First-principles data

formula	space group	system	functional	computed bandgap energy [eV]	expt.
Pd-Ag-Bi compound Pd$_{6}$Ag$_{5}$Bi	Cmmm	-	HSEsol	0.00	-
Hf-Au compound Hf$_{5}$Au	C2/m	cell parameters taken from Nb$_{5}$Au	DFT-HSE06	0.00	-
V-Ru-Zn compound V$_{2}$Ru$_{3}$Zn	P4/mmm	-0.8% strain applied along the [001] axis	DFT-HSE06	0.00	-
B2 CoAl	-	-	M06-SX	0.00	band gap 0 eV (metallic, no gap)
VCl$_{3}$ (vanadium chloride)	R$\bar{3}$	-	DFT-HSE06	2.56	VCl3 (R-3): band gap 2.08 eV (film, 1 layer, 4.3 K, scanning tunnelling spectroscopy)
magnetite (Fe$_{3}$O$_{4}$)	-	+1.5% strain applied along the [001] axis	DFT-HSE06	0.00	-
Pd-Pt-Au compound PdPt$_{2}$Au	R$\bar{3}$m	-	DFT-r2SCAN	0.00	-
Ti$_{2}$Si$_{5}$C$_{7}$	R3m	-	DFT-r2SCAN	1.26	-
Cs$_{2}$Ca$_{2}$PAs	P4mm	-	DFT-HSE06	2.37	-
Li$_{2}$AgAsS$_{4}$ (100)	I$\bar{4}$2m	11.1 Å thick film	DFT-HSE06	2.38	-
SbAsTe$_{3}$	Pnma	-	DFT-HSE06	0.72	-
Y$_{3}$Sc$_{3}$RhPbSi	P$\bar{6}$	-	DFT (LDA)	0.00	-
Ga4AlN4Sb	Imm2	-	DFT-r2SCAN	0.00	-
Co-Cu-Ga compound CoCuGa$_{2}$	I$\bar{4}$m2	-	DFT (LDA)	0.00	-
C$_{11}$H$_{20}$Cl$_{3}$NO$_{3}$	P2$_{1}$	-	DFT-HSE06	5.78	-
Sr$_{4}$WN$_{4}$Cl$_{2}$	P2$_{1}$/m	-	DFT-HSE06	3.22	-